Calculated properties

formula & symmetry & theory & result & lab value \\
\hline
Cl6Fr2NaPu & No. 225 & HSE & theoretical smallest valence-to-conduction band separation at the same k-point 3.77 eV & - \\
C8H7BrO3 & No. 15 & HSE & theoretical smallest valence-to-conduction band separation at the same k-point 3.69 eV; theoretical band gap in the presence of spin-orbit coupling 3.68 eV & - \\
AlPSe2S2 & P1 & r²SCAN+rVV10 & theoretical smallest valence-to-conduction band separation at the same k-point 2.38 eV & - \\
BiNaO2 & No. 15 & HSE & theoretical smallest valence-to-conduction band separation at the same k-point 2.19 eV; theoretical band gap in the presence of spin-orbit coupling 2.21 eV; crystal density 6.92 g/cm^3; energy above the convex hull of competing phases -5 meV per atom & - \\
scheelite scandium orthovanadate & - & HSE & theoretical smallest valence-to-conduction band separation at the same k-point 3.98 eV; theoretical band gap in the presence of spin-orbit coupling 3.98 eV & ScVO4 (I41/amd): optical gap 3.49 eV (77 K, lowest band of the luminescence excitation spectrum) \\
Pu2O(PO4)2 & C2221 & r²SCAN+U & theoretical smallest valence-to-conduction band separation at the same k-point 1.64 eV; theoretical band gap in the presence of spin-orbit coupling 1.62 eV & - \\
ordered Ge0.75Si0.25Te & No. 31 & HSE & theoretical smallest valence-to-conduction band separation at the same k-point 0.48 eV; theoretical band gap in the presence of spin-orbit coupling 0.36 eV; theoretical minimum vertical band gap in the presence of SOC 0.44 eV & - \\
KCmW2O8 & No. 15 & r²SCAN & theoretical smallest valence-to-conduction band separation at the same k-point 3.47 eV & - \\
CsS3UZn & No. 63 & HSE & theoretical smallest valence-to-conduction band separation at the same k-point 0.96 eV & - \\
HgLiO4V & No. 113 & HSE & theoretical smallest valence-to-conduction band separation at the same k-point 4.02 eV; theoretical band gap in the presence of spin-orbit coupling 3.86 eV; theoretical minimum vertical band gap in the presence of SOC 3.96 eV & - \\
KLiWBr6 & P-31c & HSE & theoretical smallest valence-to-conduction band separation at the same k-point 1.25 eV & - \\
wolframite-type magnesium molybdate & - & r²SCANh & theoretical smallest valence-to-conduction band separation at the same k-point 3.82 eV; theoretical band gap in the presence of spin-orbit coupling 3.79 eV; crystal density 4.73 g/cm^3; energy above the convex hull of competing phases 9 meV per atom & MgMoO4 (C2/m): band gap 4.97 eV (single crystal, optical absorption edge) \\
C3H10NI & No. 11 & HSE & theoretical smallest valence-to-conduction band separation at the same k-point 5.78 eV; theoretical band gap in the presence of spin-orbit coupling 5.52 eV; theoretical minimum vertical band gap in the presence of SOC 5.52 eV & - \\
BaCaF7Ni & No. 14 & HSE & theoretical smallest valence-to-conduction band separation at the same k-point 3.33 eV & - \\
potassium dichloroargentate(I) (KAgCl2) & No. 14 & HSE & theoretical smallest valence-to-conduction band separation at the same k-point 3.78 eV; theoretical band gap in the presence of spin-orbit coupling 3.63 eV & - \\
disilver telluride (Ag2Te) & No. 90 & HSE & theoretical smallest valence-to-conduction band separation at the same k-point 0.44 eV; theoretical band gap in the presence of spin-orbit coupling 0.00 eV & Ag2Te (P21/c): band gap 0.06 eV \\